First-principles data

We ran DFT (PBEsol) on V$_{3}$Zr [No. 225] (keeping the TiV$_{3}$ lattice) and found that its softest optical mode frequency at q = 0 (negative if unstable) is 169.7 1/cm.

We ran DFT (r2SCAN) on AlPdRuSc [No. 99] and found that its resistivity × MFP, worst axis is 28.2 ×10⁻¹⁶ Ω m².

We ran DFT (r2SCAN) on O$_{4}$PbRa$_{2}$ [No. 139] and found that its DOS effective mass m$_{d}$* of the conduction band is 0.40 mₑ, its conduction-band effective DOS at 300 K is 6.3e+18 cm^-3, its spacing of the two lowest CBs is 3.01 eV, its hole effective mass is 1.7 mₑ, its hole density-of-states effective mass is 4.9 mₑ and its VB effective density of states at 300 K is 2.8e+20 cm^-3.

We ran a photodiode's simulation (drift-diffusion, with HSE06's gap and AMSET on r2SCAN's bands) on B$_{4}$Ba$_{5}$F$_{2}$O$_{10}$ [No. 15] and found that its efficiency-bandwidth product is 0.00 GHz and its photodiode quantum efficiency (QE) at 430 nm is 0.00 %.

When Al$_{4}$Mg$_{5}$Pd$_{4}$ [No. 87] is calculated with DFT (r2SCAN), the width of the energy range where the principal components of Re ε differ in sign is 0.00 eV and the average interband dielectric loss factor ε″ over the 800–2500 nm band is 70.

We ran DFT (r2SCAN) on Sc6NiSb2 [P-62m] and found that its resistivity × MFP, worst axis is 50.3 ×10⁻¹⁶ Ω m² and its spin polarization P of the electric current is 57 %.

When Zn2TiO4 [P4322] is calculated with r2SCAN+rVV10, the bulk modulus is 184 GPa. As measured, Zn2TiO4 (alloy, Fd-3m) has a bulk modulus of 162 GPa (synchrotron XRD in a diamond-anvil cell).

We ran DFT (r2SCAN) on Fe$_{3}$Ge$_{2}$Y [No. 12] and found that its resistivity × MFP, worst axis is 26.6 ×10⁻¹⁶ Ω m² and its spin polarization P of the electric current is 52 %.

We ran DFT (r2SCAN) on Al$_{3}$Ca$_{3}$N$_{5}$ [No. 2] and found that its elastic constant C$_{44}$ is 79.7 GPa, its elastic constant C$_{55}$ is 69.6 GPa, its elastic constant C$_{66}$ is 76.2 GPa, its elastic constant C$_{14}$ is -20.4 GPa, its elastic constant C$_{15}$ is -1.5 GPa and its elastic constant C$_{16}$ is -12.0 GPa.

When a C substitutional on O complexed with a F substitutional on O (C$_{\mathrm{O}}$–F$_{\mathrm{O}}$) in monoclinic hafnium oxide is calculated with hybrid DFT (HSE06), the association energy for E$_{F}$ = E$_{v}$ + E$_{g}$/2 (positive means attraction) is 0.33 eV, the association energy for n-type limit, E$_{F}$ = E$_{c}$ (positive means attraction) is 0.55 eV and the association energy for neutral defects (positive means attraction) is 2.99 eV.

When Ge$_{2}$MoZr$_{2}$ [No. 127] is calculated with DFT (PBEsol) (remark: doubtful: the k-mesh, or the interpolation on it, may be too coarse), the electronic density of states near the Fermi level (within about 0.2 eV) is 0.280 states/eV per atom.

We ran HSE06+SOC on TeS [P1] and found that its 600 K intrinsic carrier concentration is 1.4e+14 cm^-3 and its 900 K intrinsic carrier concentration is 2.5e+16 cm^-3.